First-principles data

r²SCAN gives orthorhombic DyMnGe [Pnma] a volume per atom of 20 A^3/atom. Measurements on it find a volume of 19.43 Å³/atom (diffraction).
r2SCAN+rVV10 gives rhombohedral HgBe₃I₆ [R3̄] a volume per atom of 35 A^3/atom.
r²SCAN gives rhombohedral Ir₂Se₃ [R3̄c] a volume per atom of 19 A^3/atom.
r²SCAN predicts that tetragonal ZrHg₂ [P4/mmm] has a volume per atom of 27 A^3/atom.
GGA-PBEsol predicts that hexagonal VMn₃Al₂C₂ [P6₃/mmc] has a volume per atom of 11 A^3/atom.
r²SCAN gives tetragonal Ba₂Ag₄CuGe₃ [P4̄m2] (+1.5% equibiaxial strain in (001)) a volume per atom of 23 A^3/atom.
r²SCAN gives tetragonal Rh₂IrZn₅ [I4/mmm] a volume per atom of 13 A^3/atom.
r²SCAN gives hexagonal Gd₃CuSiS₇ [P6₃] a volume per atom of 21 A^3/atom.
r²SCAN predicts that orthorhombic Cs₂PdBi₂ [Cmcm] has a volume per atom of 42 A^3/atom.
PET-OMat-S (machine-learned potential) predicts that orthorhombic Cd₂HgZnS₄ [Pmm2] has a volume per atom of 25 A^3/atom.
mBEEF predicts that WC-type HfS [P6̄m2] (-1.2% equibiaxial strain in (112̄0)) has a volume per atom of 16 A^3/atom.
r²SCAN gives orthorhombic Rh₂Ni₃ [Immm] a volume per atom of 12 A^3/atom.
r²SCAN gives monoclinic BaGaF₅ [C2/c] a volume per atom of 17 A^3/atom. As measured, BaGaF5 (P212121) has a volume of 14.02 Å³/atom (diffraction).
GGA-PBEsol gives monoclinic Al₂Te₃ [Cc] (at 1.5 gigapascals) a volume per atom of 30 A^3/atom.
r²SCAN predicts that rhombohedral HfNbMo₃ [R3m] has a volume per atom of 17 A^3/atom.
r²SCAN predicts that monoclinic Au₂Ga₂S₃Te [C2] has a volume per atom of 24 A^3/atom.
GGA-PBEsol predicts that rhombohedral ordered In₀.₄Ga₀.₆N [R3m] (-0.5% [112̄0] uniaxial strain) has a volume per atom of 13 A^3/atom.
r²SCAN gives cubic Ca₃Rh₄Ge₁₃ [Pm3̄n] a volume per atom of 18 A^3/atom.
PBE+D3 predicts that smithsonite (ZnCO₃) [R3̄c] has a volume per atom of 10 A^3/atom. Measurements on ZnCO3 (R-3c) find a volume of 9.39 Å³/atom (diffraction).
r²SCAN predicts that rhombohedral ThHfN₂ [R3̄m] has a volume per atom of 14 A^3/atom.
r2SCAN+rVV10 predicts that trigonal Mg₂ScS₃ [P3̄m1] has a volume per atom of 18 A^3/atom.
r²SCAN predicts that orthorhombic NiPdSi₂ [Pmc2₁] has a volume per atom of 13 A^3/atom.
MACE-MPA-0 (machine-learned potential) predicts that orthorhombic SrSnO₃ [Imma] (+1.2% [010] uniaxial strain) has a volume per atom of 14 A^3/atom. Measurements on unstrained SrSnO3 (Pnma) find a volume of 13.07 Å³/atom (diffraction).
r²SCAN gives triclinic NbWB₂ [P1̄] a volume per atom of 11 A^3/atom.
PET-OMAD-S+D3(BJ) (machine-learned potential) predicts that orthorhombic HI [Cmc2₁] (at 1 gigapascals) has a volume per atom of 21 A^3/atom. Experiment gives HI (C2/c) at ambient pressure a volume of 28.91 Å³/atom (diffraction).
r²SCAN predicts that rhombohedral Fe₄NiGa₂ [R3̄m] (-1.5% equibiaxial strain in (0001)) has a volume per atom of 12 A^3/atom.
r²SCAN gives orthorhombic Hf₃Zr₆N [Cmc2₁] a volume per atom of 21 A^3/atom.
r²SCAN predicts that AgCu3Cl4 [I-42m] has a volume per atom of 21 A^3/atom.
GGA-PBEsol predicts that tetragonal Ru₈Cu [I4/mmm] has a volume per atom of 13 A^3/atom.
GGA-PBEsol predicts that beta-BiNbO₄ has a volume per atom of 13 A^3/atom. Experiment gives BiNbO4 (P-1) a volume of 13.55 Å³/atom (diffraction).
r²SCAN predicts that orthorhombic Fe₄PdPt₃ [Pmmm] has a volume per atom of 14 A^3/atom.
r²SCAN predicts that CdGaSbS [I212121] has a volume per atom of 27 A^3/atom.